## 4H-SiC (space group P63mc), started as P63mc
r2SCAN results
mean atomic volume: 10 Å3/atom
experiment: SiC (R3m): volume = 10.36 Å³/atom (diffraction)

## SrCaGa (space group Pnma)
r2SCAN results
imaginary part of the interband dielectric function at 3 eV: 4.5
imaginary part of the interband dielectric function at 5 eV: 3.5

## WSb₂O₆ (100) surface (space group P1̄), top layer O, then Sb
r2SCAN results
outward relaxation of surface O atoms relative to the slab center: 0.24 Å

## KSr₂MnBr₈ (space group P2/m)
HSE06 results
largest absolute integrated magnetization in any Mn atomic sphere: 3.99 μB

## PdCuZn (space group P2₁/m)
r2SCAN results
Pd-4d N(EF) per eV per Pd atom: 0.24
Cu-3d N(EF) per eV per Cu atom: 0.10
Zn-3d N(EF) per eV per Zn atom: 0.009

## C₁₄H₁₂Br₄Hg₂N₄ (space group P1̄)
r²SCAN+rVV10 results
E_above_hull: 268 meV/atom
cohesion energy: 4.58 eV/atom
ρ_calc: 3.39 g cm⁻³
heat of formation with spin-orbit effects included: -0.060 eV/atom

## CsRb₃Au₆S₅ (space group P31m)
r²SCAN+rVV10 shifted to the HSE06 gap results
n∞: 2.23
electronic part of the relative permittivity (εel): 4.97
real refractive index (589 nm): 2.35
optical anisotropy Δn in the long-wavelength limit: 0.137
Δn at 589 nm: 0.171
Abbe no.: 13

## SrFeRhSi₂ (space group I4̄m2)
r²SCAN + SOC results
magnetocrystalline anisotropy constant: 0.26 MJ/m³
E_MAE: 0.14 meV per magnetic atom